| Formula | Space group | System | Method | Remark | Result | measured |
|---|---|---|---|---|---|---|
| RhMg2Ca8 | C2/m | - | r2SCAN | - | Vzz(Mg) -0.49 ×10²¹ V/m²; Mg-site field-gradient asymmetry parameter 0.31; Mg quadrupolar coupling magnitude 2.38 MHz; highest pure quadrupole resonance frequency of magnesium 0.701 MHz; Vzz(Rh) -9.03 ×10²¹ V/m²; Rh-site field-gradient asymmetry parameter 0.11 | - |
| Li2CuO2 | Immm | - | r2SCAN+U+rVV10 | - | maximum local moment m_max 0.66 μB; spontaneous magnetization 0.00 T; energy gain of the FM state over the most stable alternative spin configuration -3 meV per magnetic atom | ordered moment = 0.96 μB (orthorhombic Immm, for Cu, powder neutron diffraction), saturation moment per atom = 0.198 μB (single crystal, in a saturating field, 1.45 K, pulsed-field magnetization to 60 T) |
| CrAlSbO6 | P4_2nm | - | r2SCAN | - | volumetric mass density 5.51 g cm⁻³; E_hull (compound itself excluded from the hull) 25 meV atom⁻¹; atomisation energy per atom 5.21 eV atom⁻¹ | - |
| C10H11FeN4O3S | P-1 | - | r2SCAN+rVV10 | - | hull distance 310 meV atom⁻¹; atomisation energy per atom 4.78 eV atom⁻¹; volumetric mass density 1.73 g cm⁻³ | - |
| CsCl-type ZnPr | - | - | r2SCAN | - | average QTAIM atomic volume of Pr 24.3 Å³; average QTAIM atomic volume of Zn 26.4 Å³ | - |
| K3BAs2 | C2/c | - | r2SCAN+rVV10 | - | average QTAIM atomic volume of K 23.5 Å³; average QTAIM atomic volume of B 16.5 Å³; average QTAIM atomic volume of As 46.7 Å³ | - |
| V13S24 | P-31m | - | r2SCAN | - | heat of formation -1.1 eV atom⁻¹ | - |
| Zr2AmF11 | Ibam | - | r2SCAN | - | hull distance 14 meV atom⁻¹; atomisation energy per atom 5.69 eV atom⁻¹; volumetric mass density 4.90 g cm⁻³; DFT+SOC formation energy -4.035 eV atom⁻¹ | - |
| PdIr5Mo2 | Amm2 | - | r2SCAN | - | average QTAIM atomic volume of Mo 11.8 Å³; average QTAIM atomic volume of Ir 15.7 Å³; average QTAIM atomic volume of Pd 13.6 Å³ | - |
| orthorhombic LaGaO3 | Pnma | La migration by the vacancy mechanism, charge: 3, path: the easiest that leads in all three directions | r2SCAN on a learned potential's paths | - | 3D migration barrier 3.83 eV | - |
| hexagonal gallium nitride | - | P_N–Ca_Ga center | HSE06 | Ca_Ga–P_N(+5) can rearrange into a lower defect; Ca_Ga–P_N(+5) may not be converged; Ca_Ga–P_N can rearrange into a lower defect; shallow levels aren't counted | highest charge state in which the defect is stable 5 e | - |
| cinnabar (HgS) | P3221 | +0.8% biaxial strain in the (11-20) plane | HSE06+D3(BJ) | - | lowest optical-branch frequency at the BZ center (negative for an imaginary mode) 32.50 1/cm | - |
| IrYSb | P-62m | - | r2SCAN | - | heat of formation -1.0 eV atom⁻¹ | - |
| Nb3ScBi6O18 | P1 | - | r2SCAN | - | Nb 4d orbital occupancy per atom 2.5; niobium 4d band centre (filled states only, valence band top at zero) -3.78 eV; O 2p orbital occupancy per atom 4.9; oxygen 2p band centre (filled states only, valence band top at zero) -2.39 eV | - |
| HgMg3S4 | Cmmm | +1.8% shear strain between [100] and [010] | SevenNet-l3i5 (machine-learned potential) | without LO-TO splitting | highest phonon wavenumber at q = 0 (without LO–TO splitting) 273 1/cm | - |
| ZnCdGe2P4 | I-4 | O_P | r2SCAN with HSE06 band edges | - | 0–0 transition energy for hole capture starting from charge state -1 0.93 eV; dFC (hole capture, initial charge state -1) 0.27 eV; mean phonon energy ħω for hole capture at q = -1 26 meV; lower bound on the Huang–Rhys factor S for hole capture in charge state -1 10.4; classical nonradiative hole-trapping barrier (defect charge -1 before capture) 0.41 eV; peak emission energy Eem for hole capture at charge -1 (if radiative) 0.66 eV | - |
| Ni3Se4O10Cl2 | C2/m | - | r2SCAN+U | - | bulk-to-shear modulus ratio 1.69; longitudinal speed of sound 4.51 km/s; shear wave velocity 2.59 km/s; Debye sound velocity vD 2.88 km/s; Debye temperature (ΘD) 350 K; minimum phonon thermal conductivity 0.90 W/(m·K) | - |
| C12H18BBrN3P | P-1 | - | HSE06 | - | calculated direct band gap 4.34 eV; calculated band gap including spin-orbit coupling 4.32 eV | - |
| UKO2S | P4mm | - | r2SCAN | - | O 2p orbital occupancy per atom 4.6; oxygen 2p band centre (filled states only, valence band top at zero) -3.43 eV; S 3p orbital occupancy per atom 4.7; sulfur 3p band centre (filled states only, valence band top at zero) -1.52 eV | - |
| MgAl2S4 | Pnma | N on S's site, site 4c at 0.42 0.25 0.29, in the growth that favours it most | r2SCAN with HSE06 band edges | further charges may be stable | E_form (EF at midgap) 1.50 eV | - |
| zinc-blende beryllium telluride | - | +1.2% uniaxial strain along [110] | PBEsol | - | V/N 22 A^3/atom | - |
| VCdNaO4 | Cmcm | - | r2SCAN | - | compression modulus 91 GPa | - |
| AuCuSi | F-43m | - | r2SCAN | - | imaginary part of the interband dielectric function at 3 eV 4.5; imaginary part of the interband dielectric function at 5 eV 4.5 | - |
| Cu3YBa2O6F | Pmmm | - | r2SCAN+U | - | average QTAIM atomic volume of Ba 22.6 Å³; average QTAIM atomic volume of Y 11.9 Å³; average QTAIM atomic volume of Cu 11.0 Å³; average QTAIM atomic volume of O 12.6 Å³; average QTAIM atomic volume of F 12.6 Å³ | - |
| YBaGe4N7 | P6_3mc | at 600 K | r2SCAN | - | 50% thermal conductivity accumulation frequency at 100 nm grain size 74 1/cm; 90% thermal conductivity accumulation frequency at 100 nm grain size 307 1/cm | - |
| IrSc3O6 | R-3 | - | r2SCAN0 | - | calculated Eg^dir 4.946 eV | - |
| HgB2C8N8 | P-3m1 | - | HSE06 | - | calculated electronic band gap 6.4 eV | - |
| CaFeVP4O14 | P1 | - | r2SCAN+U | - | average QTAIM atomic volume of Ca 12.8 Å³; average QTAIM atomic volume of Fe 7.5 Å³; average QTAIM atomic volume of V 8.0 Å³; average QTAIM atomic volume of P 2.8 Å³; average QTAIM atomic volume of O 16.1 Å³ | - |
| Ga3AgAs2Se2 | P-4m2 | H_i, in the growth that favours it most | r2SCAN with HSE06 band edges | further charges may be stable | E_form (EF at midgap) 1.49 eV | - |
| Al2CS | R-3m | - | r2SCAN | - | volumetric mass density 2.56 g cm⁻³; E_hull (compound itself excluded from the hull) -31 meV atom⁻¹; atomisation energy per atom 5.16 eV atom⁻¹ | - |
| O1-nickel dioxide | - | electrons | HSE06 + SOC | - | Seebeck coefficient at 900 K and a carrier concentration of 1e+18 cm⁻³ -789 μV/K; Seebeck coefficient at 900 K and a carrier concentration of 1e+19 cm⁻³ -591 μV/K; Seebeck coefficient at 900 K and a carrier concentration of 1e+20 cm⁻³ -394 μV/K; Seebeck coefficient at 900 K and a carrier concentration of 1e+21 cm⁻³ -207 μV/K | - |
| AgZn2GaO4 | I-42m | - | r2SCAN | - | Vzz(Ga) -4.40 ×10²¹ V/m²; Ga-site field-gradient asymmetry parameter 0.00; Ga quadrupolar coupling magnitude 18.2 MHz; highest pure quadrupole resonance frequency of gallium 9.09 MHz; Vzz(O) -4.59 ×10²¹ V/m²; O-site field-gradient asymmetry parameter 0.29 | - |